Calculated properties

| formula | symmetry | system | observed | method | remark | result |
|---|---|---|---|---|---|---|
| PdAuZn5 | P4/mmm | - | - | DFT (r2SCAN) | - | L* 89; a* value -1; b* coordinate in CIELAB colour space 7; colour coordinate C* (CIELAB) 7 |
| Tl2HgZnCl6 | C2/m | - | - | r²SCAN+rVV10 | - | m* of holes at 15° from the c-axis 0.92 mₑ; m*_h,b 1.3 mₑ; hole mass 15° off the bc-plane normal 2.0 mₑ |
| BiCuGe2S6 | C2/c | - | - | DFT (r2SCAN) | - | energy above the ground-state hull 100 meV atom⁻¹; cohesive energy per atom 3.48 eV/atom; ρ 4.40 g/cm³; formation energy with SOC -0.280 eV/atom |
| orthorhombic RhPdPt intermetallic | Pmmn | - | - | DFT (r2SCAN) | - | absorption cross section per particle volume (C_abs/V) for a small sphere immersed in water, 400 to 700 nm 9.1 μm²/μm³; absorption cross section per particle volume (C_abs/V) for a small sphere immersed in water, 700 to 1350 nm 1.6 μm²/μm³ |
| Pd2Be | I4/mmm | - | - | DFT (r2SCAN) | - | worst-axis ρ_0λ 10.0 ×10⁻¹⁶ Ω m² |
| hexagonal Pd2Ge | P-62m | - | - | HSE06 with spin–orbit coupling | - | Seebeck coefficient at zero doping and T = 300 K 3 μV K⁻¹; Seebeck coefficient at zero doping and T = 600 K 5 μV K⁻¹; Seebeck coefficient at zero doping and T = 900 K 8 μV K⁻¹ |
| cubic ErV2Al20 intermetallic | Fd-3m | - | - | DFT (r2SCAN) | - | absorptive part of the interband relative permittivity at 0.5 eV 149; absorptive part of the interband relative permittivity at 0.75 eV 124; absorptive part of the interband relative permittivity at 1 eV 96; absorptive part of the interband relative permittivity at 1.25 eV 62; absorptive part of the interband relative permittivity at 1.5 eV 45; absorptive part of the interband relative permittivity at 2 eV 29 |
| orthorhombic scandium niobium oxide (ScNbO4) | Cmc2_1 | - | - | DFT (r2SCAN) | - | ρ 4.41 g/cm³; E_hull (compound itself excluded from the hull) 141 meV atom⁻¹; cohesive energy per atom 6.86 eV/atom |
| triclinic tantalum selenide (TaSe2) | P-1 | - | - | r²SCAN+rVV10 | - | worst-axis ρ_0λ 124 ×10⁻¹⁶ Ω m²; degree of transport spin polarisation 13 % |
| orthorhombic sodium boride (NaB15) | Imma | - | volume = 7.92 Å³/atom (diffraction) | hybrid DFT (HSE06) | - | mean atomic volume 7.8 Å³/atom |
| gamma′-TiCo3 | - | - | - | r²SCAN+rVV10 | doubtful | density of states within about 0.4 eV of the Fermi energy 0.742 states/eV per atom; spin polarisation near the Fermi level -89.94 %; maximum spin magnetic moment on a single atom 1.272 μB |
| monoclinic scandium tantalum zinc carbide (Sc2Ta4Zn3C3) | C2/c | - | - | DFT (r2SCAN) | - | DOS at the Fermi level 0.40 per eV per atom |
| monoclinic As1 Ru1 Te1 | P2_1/c | - | - | G0W0 with spin-orbit coupling | - | theoretical energy gap 1.32 eV |
| orthorhombic barium copper tin selenide (BaCu2SnSe4) | Ama2 | - | optical gap = 1.72 eV (roughly, at an unstated temperature), band gap = 1.8 eV | hybrid DFT (HSE06) | - | theoretical minimum direct band gap 1.57 eV; bandgap calculated with spin–orbit coupling (SOC) 1.50 eV; theoretical E_g^dir (with SOC) 1.50 eV |
| tetragonal Ta5Cu intermetallic | P4/mmm | - | - | DFT (r2SCAN) | - | density of states within about 0.2 eV of the Fermi energy 1.022 states/eV per atom |
| tetragonal yttrium iridium palladium germanide (YIrPdGe2) | I-4m2 | - | - | DFT (r2SCAN) | - | mean Bader basin volume V_Bader of Y 15.6 Å^3; mean Bader basin volume V_Bader of Ir 21.9 Å^3; mean Bader basin volume V_Bader of Pd 18.1 Å^3; mean Bader basin volume V_Bader of Ge 16.8 Å^3 |
| orthorhombic Rh6Ga5 intermetallic | Immm | - | - | DFT (r2SCAN) | - | DOS at the Fermi level 0.29 per eV per atom |
| tetragonal lanthanum magnesium gold germanide (La2MgAu3Ge4) | P-4m2 | - | - | DFT (r2SCAN) | - | density of states at the Fermi level with spin-orbit coupling 0.37 per eV per atom |
| amorphous Ge48Se23Te21S8 | - | - | - | r²SCAN with HSE06's shift | a learned potential made the glass | refractive index n at λ = 1550 nm 3.855 |
| Mn(SO4)2 | R3 | - | - | r²SCAN+U shifted to the HSE06 gap | - | long-wavelength refractive index 2.11; optical dielectric constant 4.45; n at 589 nm 2.63; optical anisotropy Δn in the long-wavelength limit 0.036; optical anisotropy Δn (589 nm) 0.002; direct-transition absorption onset at α = 1 × 10⁴ cm⁻¹ 2.09 eV |
| Sc2FeSn2 | C2/m | - | - | DFT (r2SCAN) | - | total magnetic moment per atom 0.00 μ_B/atom |
| Mg6Sn2Si | Immm | electrons | - | r²SCAN with spin–orbit coupling | The undoped crystal's own electrons and holes change the coefficient by 10 μV/K or more up to 10¹⁸ per cm³ at 300 K, up to 10¹⁹ at 600 K and up to 10²⁰ at 900 K, and the second set's often at heavier doping and lower temperature too. Those values hang on the gap, and on giving electrons and holes the same relaxation time. r2SCAN usually makes a gap too narrow. HSE06 gives these bands a gap of 0.26 eV | Seebeck coefficient α for a doping density of 1e+18/cm³ at 900 K -111 μV K⁻¹; Seebeck coefficient α for a doping density of 1e+19/cm³ at 900 K -154 μV K⁻¹; Seebeck coefficient α for a doping density of 1e+20/cm³ at 900 K -253 μV K⁻¹; Seebeck coefficient α for a doping density of 1e+21/cm³ at 900 K -110 μV K⁻¹ |
| tetragonal Al2 Se1 Si1 | I-42d | conduction electrons | - | HSE06 with spin–orbit coupling | - | Seebeck coefficient α for a doping density of 1e+18/cm³ at 600 K -547 μV K⁻¹; Seebeck coefficient α for a doping density of 1e+19/cm³ at 600 K -351 μV K⁻¹; Seebeck coefficient α for a doping density of 1e+20/cm³ at 600 K -175 μV K⁻¹; Seebeck coefficient α for a doping density of 1e+21/cm³ at 600 K -57 μV K⁻¹ |
| orthorhombic Cl1 Cu1 Se1 | Cmce | - | - | hybrid DFT (HSE06) | - | theoretical energy gap 1.05 eV |
| full-Heusler Ni2HfSn | Fm-3m | - | - | HSE06+D3 | - | formation energy from the elements -0.69 eV/atom |
| orthorhombic yttrium cobalt aluminum carbide (YCo2AlC) | Cmcm | - | - | hybrid DFT (HSE06) | - | theoretical energy gap 0.00 eV |
| tetragonal tungsten titanium boride (W2TiB2) | P4/mbm | - | - | MS1 | - | formation energy from the elements -0.51 eV/atom |
| Li2Tl3InI6 | C2/m | - | - | r²SCAN+rVV10 | - | formation energy from the elements -0.86 eV/atom |
| AlMoO(PO4)2 | P4/ncc | at 300 K | - | r²SCAN+U | - | frequency at 50% cumulative lattice thermal conductivity for 100 nm grains 90 cm^-1; frequency at 90% cumulative lattice thermal conductivity for 100 nm grains 481 cm^-1 |
| triclinic Mo2NiRh9 intermetallic | P-1 | - | - | DFT (r2SCAN) | - | electric field gradient V_zz at Mo 1.79 ×10²¹ V/m²; molybdenum electric field gradient (EFG) asymmetry parameter 0.55; abs(C_Q) for Mo 0.951 MHz; maximum molybdenum nuclear quadrupole resonance (NQR) frequency 0.271 MHz; electric field gradient V_zz at Ni 1.98 ×10²¹ V/m²; nickel electric field gradient (EFG) asymmetry parameter 0.70 |
| CdGeAsP | Cc | - | - | r²SCAN with spin–orbit coupling | The undoped crystal's own electrons and holes change the coefficient by 10 μV/K or more up to 10¹⁸ per cm³ at 900 K, and the second set's often at heavier doping and lower temperature too. Those values hang on the gap, and on giving electrons and holes the same relaxation time. r2SCAN usually makes a gap too narrow. HSE06 gives these bands a gap of 1.06 eV | intrinsic Seebeck coefficient along the direction of highest electrical conductivity at 600 K -312 μV K⁻¹; intrinsic Seebeck coefficient along the direction of highest electrical conductivity at 900 K -233 μV K⁻¹; undoped Seebeck coefficient along the second-best conducting direction at 600 K -376 μV K⁻¹; undoped Seebeck coefficient along the second-best conducting direction at 900 K -256 μV K⁻¹; Seebeck coeff. (intrinsic, 3rd most conductive direction, 600 K) -395 μV K⁻¹; Seebeck coeff. (intrinsic, 3rd most conductive direction, 900 K) -247 μV K⁻¹ |
| tetragonal barium indium oxide (Ba3In2O6) | I4/mmm | - | - | HSE06+BSE | - | binding energy E_bind of the lowest momentum-direct exciton 0.443 eV |